{"formula": "monoclinic La2SiO5(100) covered by cubic Fe(110)", "xc": "r2SCAN+rVV10", "smallest cross-interface atomic separation [angstrom]": 2.01, "interface dipole Δ [eV]": 3.05}
{"formula": "Ba3MgO9Sb2", "sg": "P-3m1, no. 164", "experiment": "Ba3MgO9Sb2 (P63/mmc): volume = 14.21 Å³/atom (diffraction)", "xc": "r²SCAN", "mean atomic volume [A^3/atom]": 13.7}
{"formula": "CuGa3Ti2", "sg": "Fmmm, no. 69", "xc": "r²SCAN", "unscreened Drude plasma energy [eV]": 2.45, "lowest principal unscreened plasma frequency [eV]": 1.76, "energy of the lowest-lying plasmon [eV]": 15.47, "absorptance averaged over the solar spectrum in the opaque limit [%]": 49, "luminous transmittance of a 10 nm thick film [%]": 31, "spectral extent of optical hyperbolicity [eV]": 0.00}
{"formula": "MnPt2", "sg": "I41/amd, no. 141", "xc": "r²SCAN", "rigidity modulus [GPa]": 89, "Young's modulus of elasticity [GPa]": 232}